DFT results

Task: estimate the r2SCAN+rVV10 result for Ca2YHfBi4 (P2/m).
Answer: states at Fermi level with spin-orbit coupling 0.25 per eV per atom

Task: estimate the r²SCAN result for the (100) surface plane of aluminum nitride (P42/mnm) (AlN-terminated, with AlN beneath, from the bulk band edges).
Answer: surface ionization energy 6.1 eV
In the lab, AlN (P63mc) shows a surface ionisation energy of 9.5 eV (air-exposed epitaxial film, unchanged after sputter and anneal, synchrotron ARUPS).

Q: What does r2SCAN shifted to the HSE06 gap give for K3YAc2O6 (C2/m)?
A: The refractive index at 589 nm (perpendicular to the ab plane) is 1.80, the refractive index at 589 nm (along a) is 1.88 and the refractive index at 589 nm (along b) is 1.88.

Q: What does r2SCAN+rVV10 give for Y6PdSb2 (P-62m)?
A: The states at Fermi level with spin-orbit coupling is 0.61 per eV per atom.

Q: What does r²SCAN give for Pd3Hg (I4/mmm) (on the lattice of Pd3In)?
A: The lowest optical phonon at the zone centre (negative if imaginary) is 119.9 cm⁻¹.

Q: What does r²SCAN give for Ti2Mn2RuIrSi2 (P-4m2)?
A: The electrons per atom (filled shells, Ir 5d) is 8.0, the band centre from the Fermi level (filled shells, Ir 5d) is -3.91 eV, the electrons per atom (filled shells, Si 3p) is 3.0 and the band centre from the Fermi level (filled shells, Si 3p) is -4.39 eV.

Q: What does PBE0 give for the (Hf(In) + F(i)) complex in bixbyite indium oxide (Ia-3) (remark: Hf_In–F_i can rearrange into a lower defect; F_i can rearrange into a lower defect)?
A: The binding energy (positive if they attract) (Hf_In(+1) + F_i(0) → Hf_In–F_i(+1)) is 0.48 eV and the binding energy (positive if they attract) (Hf_In(+1) + F_i(-1) → Hf_In–F_i(0)) is 0.76 eV.

Q: What does r²SCAN give for Sc4Pd3Al (P4/mmm)?
A: The mean Bader basin volume (Sc) is 11.3 Å³, the mean Bader basin volume (Pd) is 25.3 Å³ and the mean Bader basin volume (Al) is 25.4 Å³.

Q: What does r²SCAN give for the (101) surface plane of Sc2TiIr5B2 (P4/mbm)?
A: The work function is 3.6 eV.

Q: What does GGA-PBEsol give for PbCd3SeTe3 (Pmm2) (-0.5% biaxial strain in the (001) plane)?
A: The mean electron effective mass is 0.25 electron masses.

Task: estimate the r²SCAN result for barium metaniobate (Pbam) (remark: without LO-TO splitting).
Answer: highest zone-center phonon frequency 837 cm⁻¹

Q: What does r²SCAN give for Gd11Ni4In9 (Cmmm)?
A: The states at the Fermi level is 0.45 per eV per atom.

Task: estimate the r2SCAN+rVV10 result for amorphous LaYAlOxNy (La:Y:Al = 54:24:22, O:N = 52:48) (remark: a learned potential made the glass; this method failed its lab check; its conductivities tend to be low).
Answer: Allen-Feldman thermal conductivity (600 K) 0.793 W/(m K)

Task: estimate the r2SCAN+rVV10 result for CaLaY2Te4 (P2/m).
Answer: elastic constant (C46) 24.5 GPa

Task: estimate the G0W0@r2SCAN result for TlSO3F (Pnma) (start: r²SCAN).
Answer: least direct gap by G0W0 from r2SCAN 7.98 eV and excess of the least direct gap over the band gap by G0W0 from r2SCAN 0.00 eV

Task: estimate the r2SCAN with HSE06 band edges result for I on Se's site in RuPSe (P21/c) (in the growth that favours it most).
Answer: formation energy with Fermi level in mid gap 2.56 eV

Task: estimate the r2SCAN+rVV10 result for YPt2(100) deposited on palladium(II) selenide (001).
Answer: shortest distance across 2.55 Å and interface dipole -1.77 eV

Q: What does HSE give for Bi(Sb) in CuSbAs2 (I-42d) (1 in 8)?
A: The density of states within about 0.4 eV of the Fermi level is 0.096 states/eV per atom.

Task: estimate the r²SCAN result for Sc2CoCu (P4/mmm).
Answer: absorption of a small sphere in water (400 to 700 nm) 19 μm²/μm³ and absorption of a small sphere in water (700 to 1350 nm) 9.4 μm²/μm³

Task: estimate the r²SCAN result for a neutral H interstitial in Nb14RuPt (Cmmm) (32-atom cell).
Answer: largest shift of a host atom 0.073 Å

Task: estimate the r²SCAN result for La6Ru2Zn (C2/m).
Answer: quadrupole coupling size (Zn) 5.36 MHz and highest NQR line (Zn) 1.48 MHz

Q: What does r²SCAN give for K4Cu3PdF12 (Im-3m)?
A: The nearest neighbours (Cu–F) is 1.94 Å, the nearest neighbours (Pd–F) is 2.13 Å and the nearest neighbours (K–F) is 2.88 Å.

Q: What does r²SCAN give for Sc2SnC MAX phase?
A: The electrons per atom (filled shells, Sc 3d) is 1.7, the electrons per atom (filled shells, Sn 5s) is 1.5, the band centre from the Fermi level (filled shells, Sn 5s) is -7.11 eV, the electrons per atom (filled shells, Sn 5p) is 2.9, the band centre from the Fermi level (filled shells, Sn 5p) is -2.39 eV and the electrons per atom (filled shells, C 2p) is 3.5.

Task: estimate the r2SCAN+U+rVV10 result for Na2PbVCl6 (R3).
Answer: mean Bader charge (Na) 0.88 e, mean Bader charge (Pb) 1.33 e, mean Bader charge (V) 1.46 e and mean Bader charge (Cl) -0.76 e

Q: What does r²SCAN give for Ba4AgBi (C2/c)?
A: The volume is 48 Å³ per atom.

Task: estimate the r2SCAN+U result for Ba4PuRu3O12 (R-3m).
Answer: electrons per atom (filled shells, Ba 5p) 5.9, band centre from the Fermi level (filled shells, Ba 5p) -12.62 eV, electrons per atom (filled shells, Pu 6d) 1.6, band centre from the Fermi level (filled shells, Pu 6d) -4.40 eV, electrons per atom (filled shells, Pu 5f) 4.8 and band centre from the Fermi level (filled shells, Pu 5f) -2.16 eV

Q: What does DD-r2SCANH give for a neutral P interstitial in In3Ga2Al3P8 (Pm) (32-atom cell) (remark: doubtful)?
A: The calculated widest gap near the Fermi level is 0.448 eV, the net spin moment of the cell is 1 μB and the largest spin moment on one atom is 0.201 μB.

Q: What does r²SCAN give for FeNi4Zn3 (P4/mmm) (+2% biaxial strain in the (001) plane, other dimensions held)?
A: The net magnetic moment is 0.5 μB per atom.

Q: What does the RPA on formation and cohesion (on r2SCAN's orbitals) give for BaGa4 (I4/mmm)?
A: The cohesive energy by the RPA is 3.03 eV per atom and the formation energy by the RPA is -0.49 eV per atom.

Q: What does r²SCAN give for Pb4LuSb3O13 (R3m)?
A: The electrons per atom (filled shells, Lu 4f) is 14, the band centre from the valence band top (filled shells, Lu 4f) is -1.43 eV, the electrons per atom (filled shells, Sb 5s) is 0.7, the band centre from the valence band top (filled shells, Sb 5s) is -8.22 eV, the electrons per atom (filled shells, Sb 5p) is 1.1 and the band centre from the valence band top (filled shells, Sb 5p) is -4.81 eV.

Q: What does r2SCAN with HSE06 band edges give for P(Si) in SrHfSi3O9 (P-6c2) (in the growth that favours it most)?
A: The formation energy with Fermi level in mid gap is 0.38 eV.

Q: What does EAM (force field) give for Zr2Fe (Cmcm)?
A: The volume is 18 Å³ per atom.
Measurements on Zr2Fe (I4/mcm) find a volume of 19.01 Å³/atom (diffraction).